r2SCAN meta-GGA run on TiNiSi-type ScRuSi finished: calculated E_gap = 0.00 eV [measured: band gap = 0 eV (a metal, no gap)]